r²SCAN+rVV10 run on ilmenite-type MnNiO3 finished: average volume per atom = 9.2 Å3/atom
r²SCAN+rVV10 run on Tl2SrI4 (I4/mmm) finished: average volume per atom = 39.5 Å3/atom
DFT-PBEsol run on tetragonal Ga2AlN3 (gallium aluminum nitride) (I-4m2) finished: average volume per atom = 11.1 Å3/atom
DFT-r2SCAN run on GaBNP (P3m1), -1.5% biaxial strain in the (0001) plane finished: average volume per atom = 11.5 Å3/atom
r²SCAN+rVV10 run on trigonal AlKGe3O8 (P-3m1) finished: average volume per atom = 13.9 Å3/atom
DFT-r2SCAN run on tetragonal ZrVC2 (zirconium vanadium carbide) (P4/mmm) finished: average volume per atom = 11.1 Å3/atom
DFT-r2SCAN run on Pd3Ga4 (R-3m) finished: average volume per atom = 15.8 Å3/atom
DFT-r2SCAN run on Mg7Pt2C (I4/mmm) finished: average volume per atom = 17.4 Å3/atom
DFT-PBEsol run on monoclinic Li4NbCu3O8 (lithium niobium copper oxide) (C2/m) finished: average volume per atom = 9.4 Å3/atom
r²SCAN+rVV10 run on tetragonal LaPS4 (P4_2/mnm) finished: average volume per atom = 26.0 Å3/atom
SCAN run on CsCl-type RbI (Pm-3m) finished: average volume per atom = 43.1 Å3/atom; vs measured: RbI (Fm-3m): volume 49.21 Å³/atom (diffraction)
DFT-r2SCAN run on orthorhombic Cr2NbN3 (chromium niobium nitride) (Immm) finished: average volume per atom = 9.6 Å3/atom
DFT-r2SCAN run on trigonal U3N2S (P-3m1) finished: average volume per atom = 16.8 Å3/atom
DFT-r2SCAN run on ReO3 (P6/mmm) finished: average volume per atom = 14.4 Å3/atom; vs measured: ReO3 (Pm-3m): volume 13.02 Å³/atom (diffraction)
DFT-PBEsol run on trigonal HfWC2 (hafnium tungsten carbide) (P-3m1) finished: average volume per atom = 11.6 Å3/atom
r²SCAN+rVV10 run on Cs4Cr6S7 (Amm2) finished: average volume per atom = 26.5 Å3/atom
DFT-PBEsol run on cubic perovskite cesium strontium fluoride finished: average volume per atom = 21.4 Å3/atom
DFT-r2SCAN run on tetragonal Ag3Sb (silver antimonide) (I4/mmm) finished: average volume per atom = 19.5 Å3/atom; vs measured: Ag3Sb (Pmm2): volume 18.93 Å³/atom (diffraction)
DFT-PBEsol run on tetragonal AlIn2PSb2 (I-4m2) finished: average volume per atom = 29.6 Å3/atom
r²SCAN+rVV10 run on Cs2SnP2 (Ibam) finished: average volume per atom = 36.6 Å3/atom
DFT-r2SCAN run on LiAlH4 (Cmmm) finished: average volume per atom = 8.6 Å3/atom; vs measured: LiAlH4 (P21/c): volume 11.47 Å³/atom (diffraction)
DFT-r2SCAN run on tetragonal Ag2InAu intermetallic (P4/mmm) finished: average volume per atom = 18.4 Å3/atom
DFT-r2SCAN run on hexagonal Hf3Mo2Ga3H (hafnium molybdenum gallium hydride) (P6_3/mcm) finished: average volume per atom = 15.5 Å3/atom
DFT-PBEsol run on rhombohedral KLaS2 (potassium lanthanum sulfide) (R-3m), under biaxial strain of +1.5% in the (0001) plane finished: average volume per atom = 28.7 Å3/atom; vs measured: unstrained KLaS2 (R-3m): volume 28.79 Å³/atom (300 K, diffraction)
DFT (LDA) run on zincblende lithium iodide finished: average volume per atom = 29.9 Å3/atom; vs measured: LiI (Fm-3m): volume 27.00 Å³/atom (diffraction)
r²SCAN+rVV10 run on triclinic K2Pt5Cl12 (potassium platinum chloride) (P-1) finished: average volume per atom = 24.3 Å3/atom
DFT-r2SCAN run on fluorite cadmium(II) fluoride (Fm-3m), under biaxial strain of +1.6% in the (001) plane finished: average volume per atom = 13.4 Å3/atom; vs measured: unstrained CdF2 (Fm-3m): volume 13.03 Å³/atom (diffraction)
DFT (LDA) run on tetragonal ZrTaAl2 intermetallic (P4/mmm) finished: average volume per atom = 17.1 Å3/atom
DFT-r2SCAN run on orthorhombic Pd2GaSn intermetallic (Pmc2_1) finished: average volume per atom = 17.7 Å3/atom
RPBE run on Al (Fm-3m), +0.5% uniaxial strain along [110] finished: average volume per atom = 16.8 Å3/atom; vs measured: unstrained Al (Fm-3m): volume 16.41 Å³/atom (diffraction)
DFT-r2SCAN run on orthorhombic AgCuFe2Te4 (silver copper iron telluride) (I222) finished: average volume per atom = 27.1 Å3/atom
DFT (LDA) run on B1 barium sulphide, under an applied pressure of 0.5 GPa finished: average volume per atom = 30.7 Å3/atom; vs measured: BaS (Fm-3m) at ambient pressure: volume 32.58 Å³/atom (diffraction)